According to r2SCAN+rVV10, orthorhombic RbB₅O₆(OH)₄·2H₂O (Aea2) has a monolayer thickness t (top to bottom atomic plane) of 5.68 Å, an interlayer distance in the bulk crystal of 5.45 Å and a closest interlayer contact distance of 1.68 Å.
According to r2SCAN, hexagonal N2 W1 Zn1 (P6₃/mmc) (temp. 300 K) has a cubic anharmonic force as a percentage of the harmonic force at classical thermal displacements of 11, a 100 × τ_4ph⁻¹/τ_total⁻¹ for heat-carrying modes of 20 and a coherence contribution to lattice thermal conductivity in percent of 1.
At the r2SCAN level, La2GaSi (P21/m) shows a density of electronic states at εF of 0.40 per eV per atom.
At the r2SCAN level, orthorhombic Ba5 Pd6 (Cmmm) shows a real relative permittivity (n² − k²) at 633 nm of 3.0 and an imaginary relative permittivity (2nk) at 633 nm of 11.
At the r2SCAN level, tetragonal Ge1 Ta3 (I4̄) shows a square root of the per-axis mean-square displacement (MSD) of Ta at 0 K of 0.029 Å and a square root of the per-axis mean-square displacement (MSD) of Ge at 0 K of 0.035 Å.
At the HSE06 + spin-orbit coupling level, free holes in trigonal Ba3 Ge2 O8 Sr1 (P3̄m1) (remark: The holes are so heavy that they may hop rather than move in bands, which the calculation assumes) shows a thermoelectric power at room temperature and a carrier density of 1e+18 cm⁻³ of 742 μV/K, a thermoelectric power at room temperature and a carrier density of 1e+19 cm⁻³ of 544 μV/K, a thermoelectric power at room temperature and a carrier density of 1e+20 cm⁻³ of 348 μV/K and a thermoelectric power at room temperature and a carrier density of 1e+21 cm⁻³ of 167 μV/K.
At the r2SCAN+rVV10 level, tetragonal InGaAs₂(112) [zincblende (110)] deposited on tetragonal AlInP₂(100) [zincblende (110)], lattice match 3 (remark: not checked against measurements) shows an Ev(film) - Ev(substrate) of 0.67 eV and an Ec(film) - Ec(substrate) of -0.89 eV.
At the r2SCAN+U+rVV10 level, trigonal Br6 Ge1 Rb1 V1 (P312) shows a site-averaged V spin moment (incl. induced contributions) of 2 μ_B.
According to PET-OMAD-S (machine-learned potential), LaNi2Ge2 (I4/mmm) has a volume of 17 Å^3/atom.
According to r2SCAN, orthorhombic Ga2 Sc1 (Imma) has a volume of 18 Å^3/atom. In experiments on Ga2 Sc1 (Imma), the volume is 18.06 Å³/atom (diffraction).
According to HSE06, InAlP2 (P3m1) has a calculated Eg of 2.2 eV. As measured, Al0.5In0.5P (alloy, F-43m) has a smallest direct gap of 2.69 eV (film, 5 K).
According to r2SCAN, monoclinic Cu1 Pd2 Pt3 (C2/c) has an ε2 at 3 eV excluding the intraband (Drude) term of 10 and an ε2 at 5 eV excluding the intraband (Drude) term of 4.4.
At the r2SCAN level, triclinic As1 B1 Ge30 Ni28 Pt4 (P1) shows a total magnetic moment per atom of 0.0 μB per atom.
At the r2SCAN level, PtCu5Al6 (Immm) shows a 450 nm reflectance of 69 %, a 550 nm reflectance of 68 %, a 633 nm reflectance of 70 % and a 650 nm reflectance of 71 %.
At the r2SCAN level, rhombohedral Cu1 Ga1 Rh2 Sc4 (R3̄m) shows an ε2 at 3 eV excluding the intraband (Drude) term of 9.2 and an ε2 at 5 eV excluding the intraband (Drude) term of 12.
At the r2SCAN level, SrCaAgIn (F-43m) shows an ε2 at 3 eV excluding the intraband (Drude) term of 7.1 and an ε2 at 5 eV excluding the intraband (Drude) term of 4.7.
According to r2SCAN, tetragonal Mg1 O6 Ta1 V1 (P4₂nm) has a powder d_eff of 13.7 pm/V, a maximum second-order NLO coefficient d for co-polarized fundamental and SH waves of 16.3 pm/V and a Miller's delta of 0.068 pm/V.
According to r2SCAN, the orthorhombic Ca1 N2 Si1 (010) surface (Pbca) has a surface energy σ of 1.9 J/m².
At the r2SCAN level, body-centered cubic As shows an As 4s orbital occupancy per atom of 1.9, an As 4s-band center vs. EF (occupied states) of -10.50 eV, an As 4p orbital occupancy per atom of 3.1 and an As 4p-band center vs. EF (occupied states) of -3.69 eV.
According to r2SCAN with HSE06 band edges, Sb at the Sn position (SbSn) in half-Heusler ZrNiSn (F4̄3m) (in the growth environment that most promotes this defect) (remark: further charges may be stable; Its formation energy is below zero at every Fermi level, so either the crystal takes up this defect in bulk, or a competing phase that would limit it isn't listed) has a midgap formation energy of -0.74 eV.
At the HSE06 level, monoclinic C₃H₉Cl₃GaOP (Cc) shows a high-frequency dielectric constant of 2.44, a refractive index of 1.56, a birefringence of 0.019, a reflectance in the transparent region below the gap of 0.048 and an electronic polarisability of 18.5 Å³ per formula unit.
According to r2SCAN+rVV10, amorphous Si₀.₈₇Mg₀.₁₃O₀.₂₆₇N₁.₀₆₉ (remark: a learned potential made the glass) has a mass density of 2.92 g cm⁻³.
At the r2SCAN level, tetragonal H2 Li2 Pd1 (I4/mmm) shows an average on-site IFC (Li) of 43 N/m, an average on-site IFC (Pd) of 163 N/m and an average on-site IFC (H) of 70 N/m.
At the r2SCAN+rVV10 level, triclinic Ag2 Cl8 Cs1 Ir1 (P1̄) shows a Vzz at the Cs nucleus of 5.81 ×10²¹ V/m², an EFG asymmetry parameter η at the Cs site of 0.58, a magnitude of CQ(Cs) of 0.482 MHz and a maximum cesium nuclear quadrupole resonance (NQR) frequency of 0.100 MHz.